Simulation summary

| Compound | Symmetry | Functional | Result | expt. |
|---|---|---|---|---|
| Ba8Zr3Sb4O24 | I4/mmm | r2SCAN | m* of holes parallel to the (001) plane 2.0 m_0; effective mass of holes in the c direction 34 m_0 | - |
| UHIBr | R3m | r²SCAN+rVV10 | m* of holes parallel to the (001) plane 14 m_0 | - |
| RbBa2TaO5 | Immm | r2SCAN | m_h* (∥ b) 4.0 m_0; effective mass of holes in the c direction 7.2 m_0; m_h* along a 7.6 m_0 | - |
| CsRbPbBr4 | I4mm | r²SCAN+rVV10 | m* of holes parallel to the (001) plane 0.22 m_0 | - |
| Fe2VO3(PO4) | Cm | r²SCAN+U | m_h* (∥ b) 3.7 m_0; hole effective mass at 2 degrees from the crystallographic a direction 5.3 m_0; valence-band hole effective mass at an angle of 2° to the reciprocal axis c* 36 m_0 | - |
| InIBr4 | C2/c | r²SCAN+rVV10 | m_h* along a 1.2 m_0; m_h* (⊥ ab plane) 14 m_0; m_h* (∥ b) 16 m_0 | - |
| C11H20AuClN4O | P-1 | r²SCAN+rVV10 | [011] hole mass 1.1 m_0; hole effective mass along a* 11 m_0 | - |
| Ba2CaIn2As4 | C2/m | r²SCAN+rVV10 | effective mass of holes in the c direction 0.27 m_0; hole effective mass along a* 3.1 m_0; m_h* (∥ b) 3.1 m_0 | - |
| BaLa2F8 | P4/mmm | r2SCAN | m* of holes parallel to the (001) plane 2.8 m_0 | - |
| GeS | P4/m | r²SCAN+rVV10 | m* of holes parallel to the (001) plane 2.1 m_0; effective mass of holes in the c direction 2.7 m_0 | GeS (orthorhombic layered, Pnma): hole mass 1.59 m_e (along b, 77 K, ARPES), hole mass 2.44 m_e (along c, 77 K, ARPES) |
| K2BaCd2Te4 | C2/m | r²SCAN+rVV10 | effective mass of holes in the c direction 0.38 m_0; m_h* (∥ b) 1.0 m_0; hole effective mass along a* 5.0 m_0 | - |
| C20H20N2O8Zn | P-1 | r²SCAN+rVV10 | hole effective mass at 26° from the normal to the ac plane 21 m_0; hole mass 12° off [01−1] 44 m_0 | - |
| C26H38N4NiO4 | P-1 | r²SCAN+rVV10 | hole effective mass at 6 degrees from the crystallographic a direction 4.3 m_0; hole mass m_h at 14° off the b-axis 28 m_0 | - |
| La3CuGeS7 | P63 | r2SCAN | m* of holes parallel to the (001) plane 1.8 m_0; effective mass of holes in the c direction 7.5 m_0 | - |
| Na3Ta3WN8 | R-3m | r2SCAN | m* of holes parallel to the (001) plane 0.27 m_0; effective mass of holes in the c direction 12 m_0 | - |
| ordered BiOI0.75Cl0.25 | Amm2 | r²SCAN+rVV10 | m_h* (∥ b) 0.45 m_0; m_h* along a 0.73 m_0 | - |
| Li3CaP2 | Immm | r2SCAN | m_h* along a 0.27 m_0; m_h* (∥ b) 1.0 m_0; effective mass of holes in the c direction 5.2 m_0 | - |
| Rb3BP2 | C2/c | r²SCAN+rVV10 | hole effective mass at 10 degrees from the crystallographic a direction 2.1 m_0; valence-band hole effective mass at an angle of 10° to the reciprocal axis c* 2.5 m_0; m_h* (∥ b) 4.0 m_0 | - |
| PrVO3 | P21/c | r²SCAN+U | valence-band hole effective mass at an angle of 7° to the reciprocal axis c* 10 m_0; m_h* (∥ b) 43 m_0; hole effective mass at 7 degrees from the crystallographic a direction 45 m_0 | - |
| CoC6O2N6H8 | C2/m | r²SCAN+rVV10 | m_h* (∥ b) 1.1 m_0; valence-band hole effective mass at an angle of 3° to the reciprocal axis c* 8.0 m_0; hole effective mass at 3 degrees from the crystallographic a direction 23 m_0 | - |
| K3Ag3Sb2 | R-3m | r²SCAN+rVV10 | m* of holes parallel to the (001) plane 1.1 m_0; effective mass of holes in the c direction 0.87 m_0 | - |
| C9H11N3O4 | P21 | r²SCAN+rVV10 | m_h* along a 3.8 m_0; m_h* (∥ b) 6.3 m_0 | - |
| Cs3PtH5 | P4/mbm | r2SCAN | m* of holes parallel to the (001) plane 0.79 m_0; effective mass of holes in the c direction 0.81 m_0 | - |
| K2Cd2TeO6 | C2/m | r2SCAN | m_h* (∥ b) 5.3 m_0; hole effective mass at 6 degrees from the crystallographic a direction 7.1 m_0; valence-band hole effective mass at an angle of 6° to the reciprocal axis c* 39 m_0 | - |